Computed values

Within PBEsol, on the structure from HSE06, 2H-YCuO2 [P63/mmc] is found to have an electronic dielectric constant calculated with PBEsol of 5.03.

Ge3Te2I2 [R-3m, no. 166] was studied in DFT-HSE06, where its calculated Eg equals 1.1 eV.

NaMoOF2 [Imma] was studied in DFT-r2SCAN, where its atomic volume equals 13 A^3/atom.

HfMoCP [P3m1, no. 156] was studied in DFT-PBEsol, where its intrinsic resistivity at 300 K equals 52 μΩ-cm.

Within PET-MAD-S 1.6 (machine-learned potential), RuCu2Al [P-3m1, no. 164] is found to have a bulk elastic modulus of 156 GPa.

Within DFT-r2SCAN, YPaPt4 [Amm2, no. 38] is found to have a ρ of 15.70 g/cm^3, an energy above the convex hull of competing phases of 26 meV per atom, a cohesive energy of 6.71 eV atom⁻¹ and a density of states at the Fermi level of 0.66 per eV per atom.

Within CHGNet 0.3.0+D3(BJ) (machine-learned potential), a sheet of Zr2SnPtS8 [C2/m, no. 12] (layer count 2) is found to have a cleavage energy of 0.5 J/m2.

SrTiN2 [I-42d] was studied in DFT-HSE06, where its calculated Eg equals 3.6 eV. As measured, SrTiN2 (P4/nmm) has a band gap of 1.63 eV (polycrystal, optical absorption edge).

Within DFT-PBE, Be4SiN4 [Pm] is found to have a ρ of 2.91 g/cm^3, an energy above the convex hull of competing phases of 47 meV per atom and a cohesive energy of 5.58 eV atom⁻¹.

Within DFT-HSE06, rock-salt RbI [Fm-3m] is found to have a calculated direct band gap of 4.839 eV. In experiments on it, the band gap is 6.1 eV (rocksalt).

NaBiTi2O6 [Pmc2_1, no. 26] was studied in DFT-r2SCAN, where its ρ equals 6.06 g/cm^3, its energy above the convex hull of competing phases equals 0 meV per atom and its cohesive energy equals 5.63 eV atom⁻¹. As measured, Na0.5Bi0.5TiO3 (alloy, rhombohedral perovskite, R3c) has a density of 6.01 g/cm³ (ceramic, X-ray density, powder XRD Rietveld).

AuBiIn [F-43m, no. 216] was studied in DFT-PBEsol (remark: without LO-TO splitting), where its top zone-centre optical mode equals 99 cm⁻¹.

Within DFT-PBE, TmPt3 [Pm-3m, no. 221] (remark: 4f moments left out) is found to have a net magnetization of 0.0 Bohr magnetons per atom.

ordered In0.2Ga0.8P [Imm2, no. 44] was studied in DFT-PBE, where its calculated maximum gap around the Fermi energy equals 1.188 eV and its calculated HOMO-LUMO energy gap ΔEHL equals 1.188 eV.

rock-salt TiC [Fm-3m] was studied in DFT-PBEsol, where its intrinsic resistivity at 300 K equals 12 μΩ-cm. When it is measured, the resistivity is 68 μΩ cm (cubic (A1)).

ordered AgTe1.5S0.5 [P-3m1, no. 164] was studied in r2SCAN+rVV10, where its smallest principal plasma frequency ħω_p equals 2.10 eV and its avg. imaginary dielectric constant from band-to-band transitions (800–2500 nm) equals 70.0.